Calculated properties

With PET-OMat-S (machine-learned potential), we obtain for CdNi2O4 (#227) a volume of 11.6 Å³/atom.
Measurements on PbTe (Fm-3m) find a volume of 33.60 Å³/atom (diffraction). With LDA, we obtain for rock-salt PbTe a volume of 32.7 Å³/atom.
With r2SCAN+rVV10, we obtain for I2Pt (#88) a volume of 31.6 Å³/atom.
In the lab, K (Im-3m) at ambient pressure shows a volume of 72.23 Å³/atom (78 K, diffraction). With LDA, we obtain for K (Im-3m) (at 2 GPa) a volume of 47.6 Å³/atom.